Computed values

HSE06+D3 run on FeOCl in Pmmn, #59 finished: volume = 16.3 Å³ per atom; vs measured: volume 16.47 Å³/atom (diffraction)
MACE-MPA-0 (machine-learned potential) run on Ti6Co5Ni3Zn2 in Pm, #6 finished: volume = 13.0 Å³ per atom
r2SCAN+D4 run on SrCu2O2 in I4_1/amd, #141 finished: volume = 14.4 Å³ per atom
r2SCAN meta-GGA run on SrLaMgNbO6 in Pc finished: volume = 12.7 Å³ per atom
r2SCAN+U run on FrPuSbO6 in Imma, #74 finished: volume = 17.0 Å³ per atom
r2SCAN meta-GGA run on Ba7Au5 in C2/m, #12 finished: volume = 40.7 Å³ per atom
r2SCAN meta-GGA run on cubic perovskite BaNpO3 finished: volume = 17.4 Å³ per atom
r2SCAN meta-GGA run on ZrPdAg in I4mm, #107 finished: volume = 18.0 Å³ per atom
r2SCAN meta-GGA run on MoCrAs3 in C2/m, #12 finished: volume = 17.1 Å³ per atom
r2SCAN meta-GGA run on LiSrGaN2 in C2/m, #12 finished: volume = 13.0 Å³ per atom; vs measured: volume 13.00 Å³/atom (diffraction)
r2SCAN+rVV10 run on MgAs2 in P2_1/c, #14 finished: volume = 26.5 Å³ per atom
r2SCAN+rVV10 run on LiMg2CdAlS5 in Cc finished: volume = 21.8 Å³ per atom
rVV10 run on CTe2 in Pbcn finished: volume = 33.7 Å³ per atom
DFT (PBEsol) run on Rb5AgO2Te in P4/mmm finished: volume = 33.2 Å³ per atom
r2SCAN meta-GGA run on LuTaB4 in P6/mmm, #191 finished: volume = 9.9 Å³ per atom
r2SCAN meta-GGA run on Pt2Zn4GaAl in P-6m2 finished: volume = 15.5 Å³ per atom
r2SCAN+rVV10 run on SmH2Br in R-3m, #166 finished: volume = 16.6 Å³ per atom
DFT (PBEsol) run on Mg2CuAlSe4 in I-42m, #121, (100) in-plane biaxial strain of +1.5% finished: volume = 23.8 Å³ per atom
r2SCAN meta-GGA run on LaZrP2 in R-3m, #166 finished: volume = 22.5 Å³ per atom
r2SCAN+rVV10 run on GeAsS in Pnna, #52 finished: volume = 24.2 Å³ per atom
r2SCAN+rVV10 run on Rb2PtBr4 in I4/mmm, #139 finished: volume = 35.8 Å³ per atom
rVV10 run on C6Cl2N2S4 in P2_1/c, #14, pressure: 6 GPa finished: volume = 13.7 Å³ per atom; vs measured: C6Cl2N2S4 (P21/c) at ambient pressure: volume 16.90 Å³/atom (293 K, diffraction)
r2SCAN meta-GGA run on MoRu5 in Cm, #8 finished: volume = 13.8 Å³ per atom
PET-OMat-S (machine-learned potential) run on LuAgTe2 in P-3m1, #164 finished: volume = 28.2 Å³ per atom